Within r2SCAN and r2SCAN+rVV10, Rb₂S₃Si [C2/m] is found to have a highest longitudinal-optic (LO) polar mode frequency of 626 cm^-1.
GaK₃O₃ [C2/m] (at 300 K) was studied in DFT (r2SCAN), where its cubic anharmonic force as a percentage of the harmonic force at classical thermal displacements equals 21, its percentage share of four-phonon interactions in the scattering of heat-conducting phonons equals 15 and its percentage of κ_lat carried by phonon coherences equals 25.
the aluminum nitride (10-10)/hafnium diselenide (0001) interface was studied in r2SCAN+rVV10 with HSE06 band edges, where its band offset VBM(AlN) − VBM(HfSe₂) equals -0.95 eV and its band offset CBM(AlN) − CBM(HfSe₂) equals 3.70 eV.
Within HSE06 with spin–orbit coupling, WMoSe4 [P-6m2] is found to have an electrical conductivity per relaxation time σ/τ of the undoped material at 600 K of 3.1e-05 ×10¹⁸ per Ω m s and an electrical conductivity per relaxation time σ/τ of the undoped material at 900 K of 0.0040 ×10¹⁸ per Ω m s.
Ta2VO6 [P-31m] was studied in r2SCAN+U, where its effective mass of electrons equals 4.00 m₀.
Ga₃IrNi [P3m1] was studied in DFT (r2SCAN), where its modulus of rigidity equals 63 GPa and its Young modulus equals 168 GPa.
Within r2SCAN with spin–orbit coupling, BaS₂ [C2/c] is found to have an intrinsic σ/τ along the most conductive axis at 900 K of 0.00057 ×10¹⁸ per Ω m s, a relaxation-time-normalized conductivity at 900 K (undoped, second-highest principal value) of 0.00016 ×10¹⁸ per Ω m s and an undoped σ/τ along the least conducting axis at 900 K of 2.1e-05 ×10¹⁸ per Ω m s.
Ag₂F₆Fe [P4₂/mnm] was studied in r2SCAN+U, where its mass density equals 5.03 g/cc.
Within hybrid DFT (HSE06), Cl₃CsK₂ [P-3m1] is found to have a computed Eg of 6.28 eV.
Within DFT (r2SCAN), monoclinic MoO₄Rb₂ is found to have a clamped-ion dielectric permittivity ε(∞) of 2.60, an ionic dielectric constant of 3.76, a refr. index of 1.61, a birefringence of 0.015, a normal-incidence reflectivity from ε∞ of 0.055 and an optical polarizability of 11.8 Å³ per formula unit.
CdHgTe₂ [R3m] was studied in r2SCAN+rVV10, where its mean Bader basin volume V_Bader of Hg equals 29.9 Å3, its mean Bader basin volume V_Bader of Cd equals 24.7 Å3 and its mean Bader basin volume V_Bader of Te equals 42.0 Å3.
Within DFT (r2SCAN), Sr2Au3In2 [Cmcm] is found to have a 400–700 nm absorption cross section per volume of a sphere in water in the small-particle limit of 21 μm²/μm³ and a 700–1350 nm absorption cross section per volume of a sphere in water in the small-particle limit of 6.6 μm²/μm³.
La₅Sn₃ [P6₃/mcm] was studied in DFT (r2SCAN) (remark: without LO-TO splitting), where its highest phonon wavenumber at q = 0 (without LO–TO splitting) equals 138 cm^-1.
beryllium silicon nitride (010) contacted by Mo₃Ge(110) was studied in r2SCAN+rVV10 with HSE06 band edges (remark: this method failed a lab check: a barrier's change between two metals on one substrate), where its barrier height ΦBn equals 3.42 eV and its barrier height ΦBp equals 3.08 eV.
C₂Nb₃Se [P6₃/mmc] was studied in DFT (PBEsol), where its mass density equals 8.16 g/cc, its formation energy with respect to competing phases equals 74 meV/atom and its N(EF) equals 0.36 per eV per atom.
Sb₅Y₄Zr [I4/mmm] was studied in r2SCAN+rVV10, where its unscreened free-carrier plasma energy ħω_p equals 2.83 eV, its smallest principal Drude plasma energy ħω_p equals 2.24 eV, its lowest plasmon frequency equals 15.32 eV, its solar absorptance of an opaque sample equals 59 %, its daylight transmittance of a 10 nm film equals 35 % and its width of the photon-energy range with hyperbolic dispersion equals 0.00 eV.
Within r2SCAN+rVV10, C₉H₁₁N₃S₂ [P-1] is found to have a density-of-states mass of conduction electrons of 1.8 m₀, a 300 K effective density of conduction-band states NC of 6.1e+19 cm^-3, a splitting between the lowest and second-lowest conduction bands of 0.30 eV, an effective mass of holes of 9.2 m₀, an effective hole mass for density of states calculations of 8.6 m₀ and a VB effective density of states at 300 K of 6.3e+20 cm^-3.
Within r2SCAN+rVV10, HoYGeI2 [P3m1] (remark: 4f levels left out) is found to have an E above hull of 2 meV/atom, a mass density of 5.98 g/cc and an energy of formation including the spin-orbit interaction of -1.423 eV per atom.
When BiIO2Pb (alloy, I4/mmm) is measured, the band gap is 2.34 eV (optical absorption). BiIO₂Pb [Cmcm] was studied in hybrid DFT (HSE06), where its computed Eg^dir equals 3.36 eV, its computed band gap with SOC equals 2.48 eV and its computed lowest direct bandgap including spin-orbit interaction equals 2.83 eV.
NiScTi [Pnma] was studied in hybrid DFT (HSE06), where its D(E) averaged from about 0.4 eV below to about 0.4 eV above EF equals 0.465 states/eV per atom.
In experiments on HgO4S (Pmn21), the formation enthalpy is -707.5 kJ/mol (298 K). Within DFT (r2SCAN), HgO₄S [Pmn2₁] is found to have a ΔEf of -1.13 eV per atom.
Within r2SCANh, Mg₁₁Ni₂₄O₃₆V [Cmmm] (remark: the magnetic order is undecided) is found to have a maximum local magnetic moment of 2.23 μB, a magnetic polarization J of 0.05 T and an energy change from FM to the most stable non-FM ordering of -80 meV per magnetic atom.
C₂₀H₂₂Cl₂N₂O₆PdS₂ [P-1] was studied in r2SCAN+rVV10, where its electron occupation of the 2p subshell per nitrogen atom equals 1.8, its centre of gravity of the occupied N 2p states with respect to the top of the valence band equals -8.72 eV, its electron occupation of the 1s subshell per hydrogen atom equals 0.6, its centre of gravity of the occupied H 1s states with respect to the top of the valence band equals -6.03 eV, its electron occupation of the 4d subshell per palladium atom equals 8.9 and its centre of gravity of the occupied Pd 4d states with respect to the top of the valence band equals -1.41 eV.
Experimentally, AgAlCsF6 (Pnma) has a volume of 15.37 Å³/atom (diffraction). Within DFT-LDA, AgAlCsF₆ [C2] is found to have an atomic volume of 17.4 Å³/atom.
Zr3NiIrAuZn3 [P-6] was studied in DFT (r2SCAN), where its first-neighbor distance r(Ni–Zn) equals 2.57 Å, its first-neighbor distance r(Au–Zn) equals 2.61 Å, its first-neighbor distance r(Ir–Zn) equals 2.67 Å and its first-neighbor distance r(Zr–Ni) equals 2.76 Å.
Cd₂Cl₂P [P2₁/c] was studied in hybrid DFT (HSE06), where its computed Eg^dir equals 2.41 eV and its computed band gap with SOC equals 2.33 eV.
La3NiAg [C2/m] was studied in DFT (r2SCAN), where its magnetic polarization J equals 0.069 T and its spin polarization P at the Fermi energy equals -9 %.
Within DFT (r2SCAN), In3Ga8Sn [P3m1] is found to have an atomic volume of 21.0 Å³/atom.
As measured, F4Pb (I4/mmm) has a volume of 14.48 Å³/atom (diffraction). F₄Pb [I4/mmm] was studied in r2SCAN+rVV10, where its atomic volume equals 14.1 Å³/atom.
The 193Ir Mössbauer spectrum of Ca2Ir2P [C2/c] was studied in DFT (r2SCAN), where its Ir isomer shift relative to Ir metal equals 0.94 mm/s.
TiMoSi [Fmmm] (on the lattice of ZrMoSi) was studied in hybrid DFT (HSE06), where its computed Eg equals 0.00 eV.
Co₄MnSi₂V [R-3m] was studied in r2SCAN with spin–orbit coupling, where its spin magnetization equals 1.05 T.